First-principles data

| compound | space group | case | measured | theory | remark | result |
|---|---|---|---|---|---|---|
| ScRe2O6 | P21/c | - | - | PBE | - | calculated band gap E$_g$ 0.0 eV |
| BaSc4Au3Ge | P4/nmm | - | - | r2SCAN | - | atomic volume 23 Å3/atom |
| CaC$_2$ | #139 | at 5 gigapascals | - | PBEsol | - | min. optical phonon freq. at Γ (imag. as negative) 277.0 cm⁻¹ |
| BiNiO3 | R3c | - | - | r2SCAN+U | - | atomic volume 12 Å3/atom |
| WC-type ZrS | - | - | - | optB88-vdW | - | min. optical phonon freq. at Γ (imag. as negative) 299.4 cm⁻¹ |
| K$_2$LiAlP$_2$ | #72 | - | - | r2SCAN | - | D$_{calc}$ 2.09 g/cm³; decomposition energy ΔE$_d$ (compound minus competing phases) -75 meV per atom; cohesive energy 3.07 eV/atom |
| BaCd2P2 | P-3m1 | - | - | PBEsol | - | min. optical phonon freq. at Γ (imag. as negative) 68.20 cm⁻¹; κ$_l$,avg (300 K) 5.134 W/(m·K); phonon thermal conductivity perpendicular to the c-axis at 300 K 5.667 W/(m·K); phonon thermal conductivity along the c-axis at 300 K 4.067 W/(m·K); Tr(κ$_L$)/3 at 300 K with zero isotopic mass variance 5.336 W/(m·K) |
| WCo$_3$B$_2$ | #166 | - | - | r2SCAN | - | atomic volume 9 Å3/atom |
| WMoC | #156 | - | - | PBEsol | - | formation energy -0.1 eV/atom |
| alpha-TeO2 | P41212 | - | band gap 3.69 eV (powder, 295 K, diffuse reflectance) | evGW0 | - | calculated band gap E$_g$ 4.5 eV |
| rhombohedral CsGeCl$_3$ | #160 | uniaxial strain ε = -0.75% along [1-100] | - | PBE | - | min. optical phonon freq. at Γ (imag. as negative) 25.00 cm⁻¹ |
| L12 ScAl$_3$ | - | - | a = 4.103 Å (L12 ordered cubic, 300 K), density 3.032 g/cm³ (X-ray density) | PBEsol | - | a-axis length 4.068 angstrom; D$_{calc}$ 3.107 g/cm³; mean nearest-neighbour distance 2.876 angstrom |
| Pb$_2$ZrHfO$_6$ | #99 | - | - | r2SCAN | doubtful: it includes the strain energy of another functional's geometry | formation energy -2.8 eV/atom |
| LaBO3 | R-3c | - | LaBO3 (high-temperature monoclinic, P21/m): density 5.06 g/cm³ (directly measured density) | r2SCAN | - | D$_{calc}$ 4.69 g/cm³; cohesive energy 7.00 eV/atom |
| LiU$_6$Be$_2$ | #191 | - | - | r2SCAN | - | bulk modulus K 163 GPa |
| wurtzite MgS | #186 | - | MgS (Fm-3m): density 2.68 g/cm³ (pycnometry) | PBEsol | - | a-axis length 4.025 angstrom; length of lattice vector c 6.417 angstrom; D$_{calc}$ 2.079 g/cm³; mean nearest-neighbour distance 2.444 angstrom; mean interatomic distance between magnesium and its 4 nearest neighbouring atoms 2.446 angstrom |